Computed values

Q: What does r2SCAN+rVV10 give for amorphous Sb22Ag9Te69 (remark: a learned potential made the glass)?
A: The density is 6.114 g/cm³, the Young's modulus is 21.771 GPa, the mean coordination is 2.987, the mean bond length is 2.885 Å and the formation energy is 0.037 eV/atom.

Task: estimate the r2SCAN+rVV10 result for InSbS (Cm) (calculated at 600 K).
Answer: median free path (heat carriers) 31 nm, median speed (heat carriers) 1.8 km/s and median lifetime (heat carriers) 16 ps

Q: What does r2SCAN give for La2Pt5Cu5 (Pmmm)?
A: The states at the Fermi level per eV per atom of its element (La 5d) is 0.53, the states at the Fermi level per eV per atom of its element (La 4f) is 0.057, the states at the Fermi level per eV per atom of its element (Pt 5d) is 0.28 and the states at the Fermi level per eV per atom of its element (Cu 3d) is 0.11.

Task: estimate the HSE06 result for LiLuO2 (I41/amd).
Answer: calculated band gap 5.90 eV

Task: estimate the r2SCAN result for Zr4SeS3 (P-6m2).
Answer: formation energy -1.78 eV per atom

Task: estimate the r2SCAN result for a configurationally random alloy of Pt0.25Pd0.75S (P42/m).
Answer: volume 17.4 Å³ per atom

Q: What does r2SCAN give for MgB2C2 (Cmce)?
A: The highest polar longitudinal frequency is 1302 cm-1.

Task: estimate the r2SCAN result for RaYb2F8 (C2/m).
Answer: calculated least direct gap 1.20 eV and calculated band gap with spin-orbit coupling 0.90 eV

Q: What does r2SCAN give for CaFeB4 (Pbam)?
A: The log moment slope with log volume is 2.44 and the hydrostatic bulk modulus is 180 GPa.

Q: What does r2SCAN+rVV10 give for Pm-3m RuAl(110) on R-3c Al2O3(01-12)?
A: The shortest distance across is 1.98 Å and the interface dipole is 0.842 eV.

Q: What does r2SCAN give for lutetium replacing hafnium next to nitrogen replacing oxygen in baddeleyite-type HfO2 (remark: the host may rearrange around Lu_Hf–N_O(+2); the host may rearrange around Lu_Hf–N_O(+1))?
A: The transition level above valence band (+2/+1) is 0.76 eV.

Task: estimate the HSE06 result for BaNd2O4 (Pnma) (remark: 4f levels left out).
Answer: calculated band gap 4.54 eV

Task: estimate the r2SCAN+rVV10 result for Sr2LaSe3 (C2/m).
Answer: formation energy -2.30 eV per atom

Task: estimate the r2SCAN result for CdGa (P-6m2) (in the MgGa lattice).
Answer: calculated band gap 0.00 eV

Q: What does PBEsol give for Ba3CaAu (Pm-3m)?
A: The bulk modulus is 18 GPa.

Task: estimate the r2SCAN result for Ba(IO3)2·H2O (C2/c).
Answer: gap slope with pressure -42.9 meV/GPa, calculated gap slope with log volume 1.42 eV, calculated least direct gap slope with log volume 1.33 eV and hydrostatic bulk modulus 33.1 GPa
As measured, it has a bulk modulus of 37.2 GPa (single crystal, 295 K, high-pressure single-crystal X-ray diffraction to 15 GPa).

Q: What does r2SCAN+rVV10 shifted to the HSE06 gap give for C14H16Cl2N2O6 (P-1)?
A: The calculated onset above band gap is 0.03 eV, the onset of direct absorption at 10 per μm is 3.07 eV, the direct absorption at 589 nm is 0.00 per μm and the efficiency of an ideal solar cell 0.5 μm thick by direct absorption is 7.0 %.

Q: What does PBEsol give for LaLuY2O6 (Pm)?
A: The static dielectric constant is 20.7.

Q: What does r2SCAN give for V4GaAl (P4/mmm)?
A: The colour CIELAB (L*) is 78, the colour CIELAB (a*) is -2, the colour CIELAB (b*) is -2 and the colour CIELAB (C*) is 3.

Task: estimate the r2SCAN result for Co2Ni5Ir (Immm).
Answer: electrons per atom (filled shells, Co 3d) 7.7, band centre from the Fermi level (filled shells, Co 3d) -3.03 eV, electrons per atom (filled shells, Ni 3d) 8.8, band centre from the Fermi level (filled shells, Ni 3d) -2.36 eV, electrons per atom (filled shells, Ir 5d) 8.0 and band centre from the Fermi level (filled shells, Ir 5d) -3.66 eV

Task: estimate the PBEsol result for ZrGa2Ge (I4/mmm).
Answer: elastic Debye temperature 337.5 K

Task: estimate the r2SCAN result for LaYMo2Si2C (Cm).
Answer: absorption of a small sphere in water (400 to 700 nm) 14 μm²/μm³ and absorption of a small sphere in water (700 to 1350 nm) 4.8 μm²/μm³

Q: What does r2SCAN+U give for SrMnF4 (I41/a)?
A: The largest spin moment within a sphere is 4.17 μB.

Task: estimate the r2SCAN result for Ni8Si2As (C2/m).
Answer: field gradient Vzz (Si) 1.36 ×10²¹ V/m², field gradient's asymmetry (Si) 0.03, field gradient Vzz (As) -5.50 ×10²¹ V/m², field gradient's asymmetry (As) 0.56, quadrupole coupling size (As) 41.4 MHz and highest NQR line (As) 21.7 MHz